Simulation summary

DD-RSH-CAM predicts that Se on Br's site in CsCdBr3 in P63/mmc (remark: further charges may be stable) has a transition level above valence band (+3/+1) of 1.27 eV, a transition level below conduction band (+3/+1) of 4.46 eV, a transition level above valence band (+1/0) of 2.42 eV, a transition level below conduction band (+1/0) of 3.31 eV, a transition level above valence band (0/-1) of 2.72 eV and a transition level below conduction band (0/-1) of 3.01 eV.
DD-r²SCANH with spin-orbit coupling predicts that Ca2CdSe3 in C2/c has a computed band gap of 2.88 eV.
PET-OMAD-S (machine-learned potential) predicts that Sc3InN4 in Cmmm has a mean lattice thermal conductivity at 300 K of 12.60 W/(m K) and a mean lattice thermal conductivity at 300 K with a single isotope of each element of 12.61 W/(m K).
DFT (r2SCAN) gives Sr5V3O12F in P63/m a mean electron effective mass of 17.00 electron masses.
DFT (r2SCAN) predicts that YScSn2 in Pmc21 has an interband ε2 (0.5 eV) of 22, an interband ε2 (0.75 eV) of 35, an interband ε2 (1 eV) of 24, an interband ε2 (1.25 eV) of 13, an interband ε2 (1.5 eV) of 15 and an interband ε2 (2 eV) of 18.
r²SCAN+U gives Li4BiNiO6 in C2 a computed band gap of 0.81 eV.
DFT (r2SCAN) predicts that the (11-20) face of LaPtPdIn in R3m (9.2 Å thick film) has a mean distance to the nearest neighbour of 2.786 Å, a distance between the film's outermost nuclei of 7.183 Å and a shortest distance between two atoms of 2.679 Å.
DFT (r2SCAN) gives CrNi14Cu in P4/mmm a states at the Fermi level of 1.12 per eV per atom.
DFT (r2SCAN) predicts that Li3Sc(BO3)2 in P21/c has a mean Bader basin volume (Li) of 3.1 Å³, a mean Bader basin volume (Sc) of 8.3 Å³, a mean Bader basin volume (B) of 1.5 Å³ and a mean Bader basin volume (O) of 15.7 Å³.
HSE06 with spin–orbit coupling predicts that electrons in the conduction band of CaZnSi2O6 clinopyroxene has a highest power factor over relaxation time (300 K) of 2.7 ×10¹⁰ W/(m K² s), a highest power factor over relaxation time (600 K) of 7.5 ×10¹⁰ W/(m K² s) and a highest power factor over relaxation time (900 K) of 13 ×10¹⁰ W/(m K² s).
DFT (r2SCAN) predicts that La10Ga3Ge3 in P-62m has an electrons outside the atoms per formula unit of 0.05.
rSCAN predicts that Ba3AsPS8 in P3m1 (remark: doubtful: it includes the strain energy of another functional's geometry) has an energy of mixing from Ba3P2S8 and Ba3As2S8 in the P-3m1 structure of 2.041 meV/atom.
hybrid DFT (HSE06) gives a Cl–Cl defect pair (Cl_S–Cl_S) in zinc-blende ZnS (remark: the host may rearrange around Cl_S–Cl_S(0)) a metastable transition level above valence band (+1/0) of 2.36 eV and a metastable transition level below conduction band (+1/0) of 1.02 eV.
HSE06+D3 gives trifluorosulfonium tetrafluoroborate in P63mc a computed least direct gap of 7.97 eV, a density of 1.97 g/cm³ and an energy above competing phases of 9 meV/atom.
r²SCAN+rVV10 gives Si3Ge(112) [diamond structure (110)] on a Bi2Sn2O7(110) substrate a work of separation of 1.50 J/m² and a shortest distance across of 1.64 Å.
DFT (r2SCAN) predicts that magnesium metasilicate in Pbcn (remark: without LO-TO splitting) has a highest zone-center phonon frequency of 1158 cm⁻¹. Experimentally, MgSiO3 (R-3) has a highest zone-centre phonon of 802 cm⁻¹ (powder, 293 K, Raman spectroscopy).
DFT-PBEsol gives W2CrFe in Fm-3m an elastic constant C44 of 115.1 GPa, a largest spin moment on one atom of 1.638 μB, a Poisson's ratio (Hill average) of 0.350, a longitudinal speed of sound in a polycrystal of 5.304 km/s, a transverse speed of sound in a polycrystal of 2.544 km/s and an elastic Debye temperature of 359.3 K.
DFT (r2SCAN) gives CuAu3Al2 in Imma an interband ε2 (3 eV) of 11 and an interband ε2 (5 eV) of 3.6.
HSEsol predicts that HfSc3Ni2 in Fmm2 has a volume of 18.3 Å³ per atom.
r²SCAN+rVV10 predicts that C12H8MnN4S2 in C2/c has an electrons per atom (filled shells, H 1s) of 0.7, a band centre from the valence band top (filled shells, H 1s) of -6.82 eV, an electrons per atom (filled shells, S 3p) of 4.3 and a band centre from the valence band top (filled shells, S 3p) of -2.97 eV.
r²SCAN with spin–orbit coupling predicts that electrons in the conduction band of SrGa2As2 in P2/m (remark: The undoped crystal's own electrons and holes change the coefficient by 10 μV/K or more up to 10¹⁸ per cm³ at 900 K, and the second set's often at heavier doping and lower temperature too. Those values hang on the gap, and on giving electrons and holes the same relaxation time. r2SCAN usually makes a gap too narrow. HSE06 gives these bands a gap of 0.83 eV) has a highest power factor over relaxation time (300 K) of 12 ×10¹⁰ W/(m K² s), a highest power factor over relaxation time (600 K) of 34 ×10¹⁰ W/(m K² s) and a highest power factor over relaxation time (900 K) of 55 ×10¹⁰ W/(m K² s).
r²SCAN+U predicts that LiCo2VO6 in Cmc21 has a net magnetic moment of 0.00 μB per atom.
r²SCAN+U+rVV10 predicts that Cs2TlCu2Cl6 in C2/m has a band centre from the Fermi level (filled shells, Cu 3d) of -2.28 eV, an electrons per atom (filled shells, Cl 3p) of 5.6 and a band centre from the Fermi level (filled shells, Cl 3p) of -3.16 eV.
DFT (LDA) gives AgGe2P3 in Imm2 a computed band gap of 0.00 eV.
hybrid DFT (HSE06) gives Na2FeGeF6 in P1 a sizes of the largest moments within atomic spheres (Fe) of 3.46 μB.
DFT (r2SCAN) gives Hf3Ni3As4 in I-43d (at 300 K) a median free path (heat carriers) of 54 nm, a median speed (heat carriers) of 2.3 km/s and a median lifetime (heat carriers) of 23 ps.
r²SCAN+U gives ZnFe(O2)F5 in Imma a shear modulus of 22.0 GPa, a Young's modulus of 54.8 GPa, a Poisson ratio of 0.25, a density of 3.36 g/cm³, a hydrostatic bulk modulus of 18.3 GPa and a universal anisotropy index of 5.3.
DFT-PBEsol gives CuHg2GaS4 in I-4 a shear modulus (Hill average) of 24.07 GPa, a Young's modulus (Hill average) of 64.95 GPa, an elastic constant C11 of 92.70 GPa, an elastic constant C12 of 63.62 GPa, an elastic constant C13 of 61.88 GPa and an elastic constant C33 of 86.56 GPa.
hybrid DFT (HSE06) gives a chemically disordered alloy of SnSe0.75S0.25 in Pnma a computed band gap of 1.07 eV. In the lab, undoped SnS0.25Se0.75 (alloy, Pnma) shows a band gap of 0.99 eV (77 K).
DFT (r2SCAN) gives Dy2Ni12P7 in P-6 a volume of 12.2 Å³ per atom.
DFT (r2SCAN) predicts that Ba3Ga2Al4 in C2/m (remark: metallic, and in good metals electrons carry most of the heat) has a bulk over shear modulus of 1.54, a longitudinal sound speed of 4.13 km/s, a transverse sound speed of 2.43 km/s, a mean sound speed of 2.70 km/s, a Debye temperature of 261 K and a minimum lattice thermal conductivity of 0.53 W/(m K).
r²SCAN+rVV10 shifted to the HSE06 gap predicts that YInSe2 in R-3m has a refractive index at 589 nm (across c) of 3.24 and a refractive index at 589 nm (along c) of 3.61.